Simulation summary

1. half-Heusler MgNiBi: PBEsol + SOC temperature coefficient of resistance (TCR) at 300 K 0.36 % per K, volume resistivity at 77 K 2.1 μΩ cm, ρ_wire (8 nm, 300 K, best of three axes) 23 μΩ cm, current-weighted MFP at 300 K 11 nm, Drude scattering time τ at 300 K 16 fs, Wiedemann–Franz electronic thermal conductivity at 300 K 60 W/m-K
2. CsAmSe2 in R-3m: r²SCAN+rVV10 DOS at E_F 0.66 per eV per atom
3. ZrMo2 Laves phase, (110) surface, Mo-terminated, with ZrMo beneath: r2SCAN vacuum work function 3.76 eV
4. K3GaF6 in P21/c: r2SCAN number of electrons in occupied 2p states per F atom 5.7, F 2p-band center vs. VBM (occupied states) -0.90 eV
5. scheelite-type RbReO4: r2SCAN bulk modulus K 22 GPa [measured: bulk modulus 19.5 GPa (synchrotron powder XRD in a diamond-anvil cell)]
6. IrZn7Ge8As12P4 in P1: HSEsol maximum local moment m_max 0.06 μ_B, J_s 0.01 T
7. Ni12 Sb1 Sn3 in P4/mmm: r2SCAN number of electrons in occupied 3d states per Ni atom 8.9, mean energy of the filled nickel 3d states measured from the Fermi level -1.89 eV, number of electrons in occupied 5s states per Sn atom 1.5, mean energy of the filled tin 5s states measured from the Fermi level -8.65 eV, number of electrons in occupied 5p states per Sn atom 2.9, mean energy of the filled tin 5p states measured from the Fermi level -4.65 eV
8. Fe2 Mn6 V7 in P2/m, (20-1) surface: r2SCAN surface formation energy 2.31 J m-2
9. Na2WTe4O12 in C2/c: r2SCAN vibrational Helmholtz energy A_vib at 50 K 61 meV/atom, vibrational Helmholtz energy A_vib at 100 K 59 meV/atom, vibrational Helmholtz energy A_vib at 200 K 47 meV/atom, vibrational Helmholtz energy A_vib at 298 K 27 meV/atom, vibrational Helmholtz energy A_vib at 600 K -71 meV/atom, vibrational Helmholtz energy A_vib at 1000 K -257 meV/atom
10. B3 F1 Mg5 O9 in Pnma, Si(B), site 8d at 0.07 0.58 0.04: r²SCAN with HSE06 band edges transition level ε(+/-) measured from the VBM 5.30 eV, transition level ε(+/-) measured down from the CBM 1.97 eV
11. Cr1 Rh2 V1 in P4/mmm: r2SCAN spectral width of the hyperbolic regime 0.00 eV, ⟨ε_2^inter⟩ (800–2500 nm) 66
12. Bi2 Ca1 Li2 Na2 in R-3m, (11-20) surface, 12.3 Å film: PBEsol surface formation energy 0.49 J m-2
13. Pd2 Sn4 Sr3 in C2/m, (20-1) surface, Sr-terminated, with Pd beneath: r2SCAN vacuum work function 2.07 eV
14. Bi1 Ge1 K1 Te3 in P3m1: r²SCAN+rVV10 electron effective mass m* 0.26 m_0
15. Cr1 Rb2 Se2 in Immm: r²SCAN+rVV10 maximum local moment m_max 3.50 μ_B, J_s 0.00 T, energy gain of the FM state over the most stable alternative spin configuration -2 meV per magnetic atom
16. La6 Mg23 Ru1 in Fm-3m: r2SCAN La-5d N(E_F) per eV per La atom 1.46, La-4f N(E_F) per eV per La atom 0.11, Ru-4d N(E_F) per eV per Ru atom 0.30
17. Al1 Te1 in C2/m: r²SCAN+rVV10 elastic tensor component C44 11.3 GPa, elastic tensor component C55 10.1 GPa, elastic tensor component C66 15.5 GPa, elastic tensor component C15 4.4 GPa, elastic tensor component C25 5.3 GPa, elastic tensor component C35 7.9 GPa
18. B1 Be2 F2 K1 O3 in R-3c: r²SCAN + SOC r²SCAN energy gap with spin-orbit interaction 6.93 eV [measured: B1 Be2 F2 K1 O3 (R32): optical gap 8.43 eV (UV absorption edge)]
19. Br4 Pt1 Rb2 in I4/mmm: r²SCAN+rVV10 abs(C_Q) for Br 302 MHz, Br NQR frequency ν_NQR (highest line) 152 MHz
20. Mo2 Na3 O6 Sc1 in C2/m: r²SCAN+U shifted to the HSE06 gap RI (λ = 589 nm, ⊥ ab plane) 1.98, index of refraction along a at a wavelength of 589 nm 2.20, n_b(589 nm) 2.20
21. Ir3Si(101) (I4/mcm)/cadmium bromide (0001) (P63mc) [4H polytype]: r²SCAN+rVV10 minimum interfacial distance 2.85 Å, interface dipole barrier 0.83 eV
22. Cu3RhF8 in C222: r2SCAN ΔH_f -1.65 eV/atom
23. Ba6Au2I3Br in C2/m: r²SCAN+rVV10 electric field gradient (EFG) V_zz at bromine nuclei 3.23 ×10²¹ V/m², EFG asymmetry parameter η at the Br site 0.05, abs(C_Q) for Br 24.1 MHz, Br NQR frequency ν_NQR (highest line) 12.1 MHz
24. BaTa2O3(AsO4)2 in R-3m: r2SCAN (remark: has imaginary modes; without LO-TO splitting) highest Γ-point phonon frequency 1067 cm⁻¹
25. Ag2 Ga2 S3 Te1 in C2: r²SCAN + SOC intrinsic thermopower at 900 K with a scattering rate proportional to the density of states -692 μV/K
26. Ba2Zr3O8 in C2/m, electrons: r²SCAN + SOC maximum S²σ/τ at 300 K for abs(S) ≥ 100 μV/K 7.0 ×10¹⁰ W/(m K² s)
27. Dy2 O1 S2 in P21/c, N(S), site 4e at 0.42 0.22 0.47: r²SCAN with HSE06 band edges ZPL position for electron capture by a center of charge 0 2.48 eV, Franck–Condon relaxation energy on electron trapping by the 0 charge state 1.11 eV, avg. phonon energy (e⁻ capture at q = 0) 26 meV, lower bound on the Huang–Rhys factor S for electron capture in charge state 0 43.1, emission peak energy for radiative electron capture in charge state 0 1.37 eV
28. Ir1 Sc2 in I4/mmm: r2SCAN lowest Γ-point phonon frequency excluding acoustic modes (imaginary reported as negative) 147.0 cm⁻¹, phonon contribution to the basal-plane electrical resistivity at 300 K 52.93 μΩ cm, 300 K lattice-scattering resistivity along c 22.55 μΩ cm, electronic mean free path at T = 300 K 4.135 nm
29. SrInPuO6 in P-31c: r2SCAN net spin moment 0.11 Bohr magnetons per atom
30. Ca4 P2 Se1 in Fd-3m, negative charge carriers (e⁻): r²SCAN + SOC thermopower S with 1e+18 carriers/cm³ at 900 K -557 μV/K, thermopower S with 1e+19 carriers/cm³ at 900 K -360 μV/K, thermopower S with 1e+20 carriers/cm³ at 900 K -177 μV/K, thermopower S with 1e+21 carriers/cm³ at 900 K -49 μV/K
31. Sr2SnS5 in P21212: HSE06 calculated E_g^dir 1.95 eV, calculated E_gap with SO coupling 1.95 eV, calculated minimum vertical band gap in the presence of SOC 1.95 eV [measured: Sr2SnS5 (monoclinic): band gap 2.38 eV]
32. La1 Rh4 Sb3 Sr2 in P-4m2: r2SCAN ΔH_f -0.84 eV/atom